formula	space group	system	functional	remark	result	measured
NbIr	P4/mmm	-	RPBE	-	atomic volume 16.3 A^3/atom	volume 15.65 Å³/atom (diffraction)
RbBS3	P2_1/c, No. 14	F_S, atomic position 4e: 0.06, 0.7, 0.87	HSE06	-	charge-state transition level (+1/-1) referenced to the VBM 1.35 eV; charge-state transition level (+1/-1) under the CBM 2.12 eV	-
Sc2RhIrGa4	Amm2, No. 38	-	r²SCAN	-	450 nm reflectance 47 %; 550 nm reflectance 47 %; 633 nm reflectance 57 %; 650 nm reflectance 57 %	-
Sr6GaN5	P6_3/mcm, No. 193	Ga 2p3/2	HSE06	-	electron binding energy with the valence band edge E_v taken as zero 1112.64 eV	-
Sc4CN(100) slab	P2/m, No. 10	terminated by 2 Sc over CN	r²SCAN	-	shift of the outer Sc atoms toward the vacuum, relative to the slab midplane -0.04 Å	-
PrRh2Si2	I4/mmm, No. 139	-	r²SCAN	-	number of 5d electrons per praseodymium atom in filled states 2.2; E_F-referenced center of mass of the occupied Pr 5d partial DOS -2.84 eV; number of 4d electrons per rhodium atom in filled states 8.3; E_F-referenced center of mass of the occupied Rh 4d partial DOS -3.38 eV; number of 3p electrons per silicon atom in filled states 2.7; E_F-referenced center of mass of the occupied Si 3p partial DOS -3.77 eV	-
Y5InSe4	I4/m	-	HSE06	-	theoretical VBM–CBM gap 0.00 eV	-
Li2GeO3	Cmc2_1, No. 36	-	SCAN	-	compression modulus 78 GPa	-
scheelite-type YVO4	-	uniaxially strained by -3% along [001]	HSE06+BSE	-	binding energy of the lowest Q = 0 exciton 1.000 eV; first bright exciton energy E_X 3.781 eV; refractive index at λ = 589 nm from the Bethe–Salpeter equation 2.273	unstrained YVO4 (I41/amd): refractive index 1.97 (at 800 nm)
xenotime ErPO4	-	at 600 kelvin	r²SCAN	-	κ_L along a in a single 100 nm grain 4.9 W/mK; grain-interior phonon thermal conductivity parallel to b at 100 nm grain size 4.9 W/mK; κ_L ∥ c (within one 100 nm grain) 6.1 W/mK	-
La4Pd	I4/m	-	r²SCAN	-	unscreened plasma energy of the conduction electrons 2.93 eV; lowest bulk plasmon energy 10.53 eV; LSPR quality factor −ε′/ε″ (λ = 633 nm) 0.46; opaque-surface solar absorptance α_sol 36 %; visible transmittance T_vis at a film thickness of 10 nm 24 %; spectral extent of optical hyperbolicity 0.00 eV	-
Mg2TaN3	Cmc21	-	r²SCAN	-	maximum Pockels coefficient r_max 1.15 pm/V; maximum n³r 13.2 pm/V; maximum n³r/ε with ε along the applied field 1.31 pm/V	-
Fe4Ni2GaSn	P-4m2, No. 115	-	SevenNet-l3i5 (machine-learned potential)	doubtful: it relaxed to a cell whose proportions differ from the given one's by over 8%	compression modulus 153 GPa	-
La2GeBr2	P-3m1	+2.25% shear strain between [1-100] and [11-20]	TPSSh	-	theoretical VBM–CBM gap 0.66 eV	-
Ta2WMn	Pmma	-	r²SCAN	-	density of states at the Fermi energy 0.51 per eV per atom	-
RhB	P63/mmc	holes	HSE06 with spin–orbit coupling	-	thermopower at 900 K for a doping level of 1e+18 cm⁻³ 0 uV/K; thermopower at 900 K for a doping level of 1e+19 cm⁻³ 0 uV/K; thermopower at 900 K for a doping level of 1e+20 cm⁻³ -1 uV/K; thermopower at 900 K for a doping level of 1e+21 cm⁻³ -1 uV/K	-
BaPd2Se4	P2_1/m, No. 11	n-type carriers	HSE06 with spin–orbit coupling	-	thermopower at room temperature for a doping level of 1e+18 cm⁻³ -449 uV/K; thermopower at room temperature for a doping level of 1e+19 cm⁻³ -254 uV/K; thermopower at room temperature for a doping level of 1e+20 cm⁻³ -88 uV/K; thermopower at room temperature for a doping level of 1e+21 cm⁻³ -17 uV/K	-
Y3NiGa3Sn2	P-62m	-	r²SCAN	-	Ga-site V_zz -6.93 ×10²¹ V/m²; asymmetry parameter η of the Ga EFG tensor 0.57; magnitude of C_Q(Ga) 28.6 MHz; highest nuclear quadrupole resonance frequency of gallium 15.1 MHz; Sn-site V_zz -18.0 ×10²¹ V/m²; asymmetry parameter η of the Sn EFG tensor 0.00	-
ThAl2	Fd-3m, No. 227	-	r²SCAN	-	magnetic moment 0.00 μ_B/atom	-
Ca2MgCu2	C2/c, No. 15	-	r²SCAN	-	lightness (L*) 90; colour parameter a* -3; color parameter b* 9; colour coordinate C* (CIELAB) 9	-
FeCoIr	I4mm	-	r²SCAN	-	Fe-3d N(E_F) per eV per Fe atom 0.26; Co-3d N(E_F) per eV per Co atom 0.55; Ir-5d N(E_F) per eV per Ir atom 0.56	-
ZnPt3O6	Cmmm, No. 65	-	HSE06	-	theoretical VBM–CBM gap 1.22 eV	-
Y4Cu6MnS10	P-1	-	r²SCAN	-	elastic stiffness constant C11 127 GPa; elastic stiffness constant C12 65.0 GPa; elastic stiffness constant C13 63.8 GPa; elastic stiffness constant C22 166 GPa; elastic stiffness constant C23 63.6 GPa; elastic stiffness constant C33 133 GPa	-
Cs2UO4	I4/mmm, No. 139	-	TASK	-	theoretical smallest direct gap 2.291 eV	-
Ag3SbCl2F6	C2/m	-	r²SCAN	-	E_form -1.69 eV atom⁻¹	-
CaIn2O4	Cmcm, No. 63	n-type carriers	r2SCAN with spin–orbit coupling	-	highest power factor normalised by the relaxation time at room temperature 2.1 ×10¹⁰ W/(m K² s); highest power factor normalised by the relaxation time at 600 K 5.9 ×10¹⁰ W/(m K² s); highest power factor normalised by the relaxation time at 900 K 11 ×10¹⁰ W/(m K² s)	-
Cs2RbNpO5	Immm	-	r²SCAN	-	E_form -2.38 eV atom⁻¹	-
BeS(110) (F-43m)/ScAlN2(110) (Pmc2_1) [wurtzite (10-10)] heterostructure	-	-	r2SCAN+rVV10 with HSE06 band edges	-	valence band lineup (film measured from the substrate) 0.32 eV; conduction band lineup (film measured from the substrate) 0.19 eV	-
Ca4MgSe5	R-3m, No. 166	at 300 kelvin	r2SCAN+rVV10	-	ω at 50% κ_ph accumulation 85 cm⁻¹; ω at 90% κ_ph accumulation 141 cm⁻¹	-
LuZnPO	R-3m, No. 166	-	r2SCAN shifted to the HSE06 gap	-	RI at 589 nm (polarization ⊥ c) 3.00; refractive index n_c at 589 nm 3.05	-
CsPbCuF6	Imma, No. 74	-	r²SCAN	-	energy above the hull (EAH) 51 meV atom⁻¹; E_coh 3.73 eV atom⁻¹; density ρ 5.43 g/cc; SOC-corrected formation energy -2.283 eV atom⁻¹	-
B2 PuAs	-	-	r²SCAN	-	lightness (L*) 73; colour parameter a* 1; color parameter b* 13; colour coordinate C* (CIELAB) 13	-